L12 scandium trialuminide by optB88-vdW → volume 17 Å³ per atom
ordered ZrSb0.5P0.5 in #194 by SCAN+rVV10 → volume 21 Å³ per atom
CaNb2O4 in #57 by DFT-PBEsol → volume 12 Å³ per atom; vs measured: volume 12.55 Å³/atom (diffraction)
Y8CrCo15 in #166 by DFT-r2SCAN → volume 16 Å³ per atom
Nb2CSe2 in #166, ε_biax = -1% in the (0001) plane by rev-vdW-DF2 → volume 17 Å³ per atom
B2 calcium telluride, under 1 GPa by SCAN → volume 29 Å³ per atom; vs measured: CaTe (Fm-3m) at ambient pressure: volume 31.93 Å³/atom (diffraction)
TlAgSe2 in #162 by r²SCAN+D4 → volume 28 Å³ per atom; vs measured: volume 28.01 Å³/atom (diffraction)
TiSeTe in P3m1 by rev-vdW-DF2 → volume 24 Å³ per atom
Mo3Pt4Co in #35 by DFT-HSE06 → volume 15 Å³ per atom
TmBi2S4Br in P4/mmm by mBEEF → volume 27 Å³ per atom
MoIr2 in #63 by DFT-PBEsol → volume 14 Å³ per atom
HfTe5 (hafnium pentatelluride) in #63, +3% uniaxial deformation along [001] by r²SCAN+D3(BJ) → volume 34 Å³ per atom; vs measured: unstrained HfTe5 (Cmcm): volume 32.95 Å³/atom (diffraction)
Mn5S6 in #163 by DFT-r2SCAN → volume 18 Å³ per atom
NaLaSn2O6 in #123 by DFT-r2SCAN → volume 13 Å³ per atom
NaCuSe in #194 by OFR2 → volume 19 Å³ per atom; vs measured: NaCuSe (P4/nmm): volume 19.11 Å³/atom (diffraction)
Ta4Fe3Co3Si2 in #187 by DFT-r2SCAN → volume 13 Å³ per atom
CrWO4 in #65 by DFT-r2SCAN → volume 10 Å³ per atom
Ca3BiP in P4/mbm by r²SCAN+rVV10 → volume 31 Å³ per atom
NbS (niobium monosulfide) in #109 by DFT-PBEsol → volume 15 Å³ per atom; vs measured: NbS (P-6m2): volume 15.55 Å³/atom (diffraction)
Cr8N in #136 by SevenNet-l3i5 (machine-learned potential) → volume 11 Å³ per atom
NbCrN in #129 by SOGGA → volume 11 Å³ per atom; vs measured: volume 11.36 Å³/atom (diffraction)
PrBi (praseodymium bismuthide) in #225 by r²SCAN+rVV10 → volume 35 Å³ per atom
Ca3SnSe4 in #166 by r²SCAN+rVV10 → volume 26 Å³ per atom
La3ZnCd2 in #123 by DFT-PBEsol → volume 27 Å³ per atom
HgAlTeI in #156 by DFT-r2SCAN → volume 37 Å³ per atom
SrSnS3 in Pm-3m by LAK → volume 25 Å³ per atom
LaYCo2 in #26 by DFT-r2SCAN → volume 23 Å³ per atom
LaPtAl4 in #63 by DFT-r2SCAN → volume 20 Å³ per atom
Sc2CuAgTe4 in #46 by PET-MAD-S 1.6 (machine-learned potential) → volume 26 Å³ per atom
beta-gallium(III) nitride, +1.5% uniaxial deformation along [111] by Stillinger-Weber (force field) → volume 12 Å³ per atom; vs measured: unstrained GaN (P63mc): volume 11.52 Å³/atom (diffraction)
Ru3Ni2Al5 in #10, ε_biax = +1.5% in the (001) plane by DFT-r2SCAN → volume 13 Å³ per atom
NaLiHgO2 in #156 by DFT-r2SCAN → volume 13 Å³ per atom